{"compound": "KTa(PO4)2", "space_group": "P-3", "method": "DFT (r2SCAN)", "formation energy [eV per atom]": -2.66}
{"compound": "orthorhombic MgSnN2", "method": "DFT (PBE)", "density [g/cm³]": 4.96, "energy above competing phases [meV/atom]": -22, "cohesive energy [eV/atom]": 4.14}
{"compound": "CsBr2Cl", "space_group": "Pnma", "method": "DD-r²SCANH with spin-orbit coupling", "computed band gap [eV]": 4.71}
{"compound": "SrCoO3", "space_group": "P4_2/mnm", "method": "r²SCAN+U", "density [g/cm³]": 5.66, "energy above competing phases [meV/atom]": 57, "states at Fermi level [per eV per atom]": 0.23, "experimental value": "SrCoO3 (perovskite, Pm-3m): density = 5.605 g/cm³ (from unit-cell volume)"}
{"compound": "Li2TiF6", "space_group": "P-31m", "method": "DFT (r2SCAN)", "formation energy [eV per atom]": -3.51}
{"compound": "TiCoGa", "space_group": "Pnma", "method": "DFT (PBE)", "density [g/cm³]": 6.99, "energy above competing phases [meV/atom]": 60, "cohesive energy [eV/atom]": 4.75, "states at Fermi level [per eV per atom]": 0.66}
{"compound": "Hg3Rh2S6", "space_group": "C2/m", "method": "r²SCAN+rVV10", "formation energy [eV per atom]": -0.29}
{"compound": "GaB2N2P", "space_group": "P3m1", "method": "HSE03", "computed band gap [eV]": 1.34}
{"compound": "CaTi2N3", "space_group": "Immm", "method": "DFT (r2SCAN)", "volume [Å³ per atom]": 11.8}
{"compound": "V2H", "space_group": "P4_2/nnm", "system": "temperature: 800", "method": "PET-MAD, by heating in classical dynamics", "temperature of its mean structure's first change of symmetry in dynamics under a universal potential [K]": 275}
{"compound": "Cs2KNaTe2", "space_group": "Cmcm", "system": "element: Cs", "method": "DFT (PBEsol)", "lowest frequency by PBEsol among the optical phonons at the zone's centre and the waves that double the cell [cm⁻¹]": 19}
{"compound": "SnICl", "space_group": "Pnma", "method": "r²SCAN+rVV10", "formation energy [eV per atom]": -0.89}
{"compound": "Cs3Cu2Br5", "space_group": "P2_1/m", "method": "DFT-LDA", "volume [Å³ per atom]": 32.6, "experimental value": "Cs3Cu2Br5 (Pnma): volume = 35.68 Å³/atom (diffraction)"}
{"compound": "dolomite (CaMgC2O6)", "system": "-1% (0001) biaxial strain", "method": "DFT (PBEsol)", "strain normal to the (0001) plane [%]": 1.141}
{"compound": "PuNi4Cd", "space_group": "F-43m", "method": "DFT (r2SCAN)", "magnetic moment [μB per atom]": 0.07}
{"compound": "RbSb2F7", "space_group": "P21/m", "method": "r²SCAN, of the electrons alone, at long wavelengths", "refractive index": 1.537, "birefringence": 0.062}
{"compound": "SrZnPF", "space_group": "P4/nmm", "system": "(1 0 0)-oriented surface, 8.1 Å thick film", "method": "DFT (PBE)", "mean distance to the nearest neighbour [Å]": 2.397, "distance between the film's outermost nuclei [Å]": 6.337, "shortest distance between two atoms [Å]": 2.325}
{"compound": "Zr2NiPtGe2", "space_group": "P-4m2", "system": "superlattice with 4/4 periodicity", "method": "DFT (PBEsol)", "volume [Å³ per atom]": 17.9}
{"compound": "Pd4HgZn2Sn", "space_group": "P4/mmm", "method": "DFT (r2SCAN)", "density [g/cm³]": 11.46, "energy above competing phases [meV/atom]": 54, "cohesive energy [eV/atom]": 3.33, "states at Fermi level [per eV per atom]": 0.34}
{"compound": "ScB2C2", "space_group": "P4/mbm", "method": "DFT (PBEsol)", "volume [Å³ per atom]": 8.9}
{"compound": "MgPtGa2", "space_group": "Cmcm", "method": "DFT (r2SCAN)", "density [g/cm³]": 8.75, "energy above competing phases [meV/atom]": -49, "cohesive energy [eV/atom]": 3.90, "states at Fermi level [per eV per atom]": 0.32}
{"compound": "zircon-type LuVO4", "space_group": "I41/amd", "method": "DFT (PBE)", "density [g/cm³]": 6.12, "energy above competing phases [meV/atom]": -174, "cohesive energy [eV/atom]": 6.66, "experimental value": "density = 6.266 g/cm³ (zircon-type, single crystal, 296 K, X-ray density, single-crystal X-ray diffraction)"}
{"compound": "Zr3H2", "space_group": "Immm", "method": "DFT (r2SCAN)", "formation energy [eV per atom]": -0.33}
{"compound": "ScZrP2", "space_group": "R-3m", "method": "DFT (PBEsol)", "phonon-limited resistivity at 300 K [μΩ cm]": 18.1}
{"compound": "hcp Y", "space_group": "P63/mmc", "method": "AM05", "remark": "without LO-TO splitting", "highest zone-center phonon [cm⁻¹]": 156}
{"compound": "RbRuP", "space_group": "P4/nmm", "method": "DFT (r2SCAN)", "phonon-limited resistivity at 300 K along the best direction [μΩ cm]": 23.44, "ratio of the highest to the lowest resistivity by direction": 3.61, "phonon-limited resistivity at 77 K by Ziman's formula in r2SCAN [μΩ cm]": 3.83, "rise of the phonon-limited resistivity with temperature at 300 K in r2SCAN [% per K]": 0.396, "Drude lifetime of the electrons at 300 K in r2SCAN [fs]": 27.6, "plasma energy in r2SCAN [eV]": 2.40}
{"compound": "RbK2As7", "space_group": "P-1", "method": "r²SCAN+rVV10", "volume [Å³ per atom]": 32.5}
{"compound": "Tl5Se2Br", "space_group": "I4/mcm", "method": "r²SCAN+rVV10", "formation energy [eV per atom]": -0.57, "experimental value": "formation enthalpy = -384.3 kJ/mol (298 K, EMF)"}
{"compound": "YRh6Ge4", "space_group": "P-6m2", "method": "r²SCAN, from the optical spectrum", "plasma energy of the free electrons [eV]": 3.14}
{"compound": "PdAu3Sn", "space_group": "P3m1", "system": "-2.25% (0001) biaxial strain", "method": "DFT (r2SCAN)", "density of states within about 0.2 eV of the Fermi level [states/eV per atom]": 0.403, "mean in-plane stress, positive in tension [GPa]": -3.031}
{"compound": "Cs3Si5H", "space_group": "P63/mmc", "method": "r²SCAN+rVV10", "magnetic moment [μB per atom]": 0.00}
{"compound": "Na2C2", "space_group": "P21/c", "method": "DFT (r2SCAN)", "volume [Å³ per atom]": 18.0, "experimental value": "Na2C2 (I41/acd): volume = 18.29 Å³/atom (diffraction)"}